{"compound": "(0001)-oriented ZrGa2Al surface", "space_group": "P-3m1", "system": "slab: large", "method": "RPBE", "RPBE adsorption energy of H [eV]": 0.30, "RPBE-calculated adsorption energy E_ads for CO [eV]": -0.99, "relative adsorption energy Ead(H) − Ead(CO) at the RPBE level [eV]": 1.29}
{"compound": "β-Ga2O3", "system": "biaxially strained by +3% in the (010) plane", "method": "GFN1-xTB (tight binding)", "atomic volume [Å³/atom]": 11.7, "experiment": "unstrained Ga2O3 (C2/m): volume 10.44 Å³/atom (273 K, diffraction)"}
{"compound": "K4WO5", "space_group": "P-1", "method": "r²SCAN", "mh at 2° to [100] [m_0]": 43}
{"compound": "K2LiCuF6", "space_group": "Fm-3m", "method": "r²SCAN shifted to the HSE06 gap", "n∞": 1.56, "ε∞": 2.44, "refractive index at a wavelength of 589 nm": 1.59, "reciprocal dispersive power": 25, "threshold energy for direct absorption of 1 per micrometer [eV]": 4.12, "theoretical onset energy in excess of the band gap Eg [eV]": 0.16}
{"compound": "C3H4AgN3", "space_group": "Pna21", "method": "r²SCAN+rVV10", "electron effective mass m* [m_0]": 1.00}
{"compound": "Fm-3m Ba2MgWO6(100) on C2/m Al2O3(100)", "method": "r²SCAN+rVV10 with HSE06 band edges", "band offset VBM(film) − VBM(substrate) [eV]": -0.29, "band offset CBM(film) − CBM(substrate) [eV]": -2.64}
{"compound": "CsCdAmTe3", "space_group": "Cmcm", "method": "HSE", "theoretical min. direct gap [eV]": 0.83}
{"compound": "FeCoAl2", "space_group": "P4/mmm", "system": "double counting: fixed, kelvin: 600", "method": "r²SCAN+DMFT at 600 K with a fixed double counting", "proportion of states on the magnetic ions at the poorer edge of the DMFT band gap, defined as 0 if the gap is absent or set by a broad band [%]": 0.00}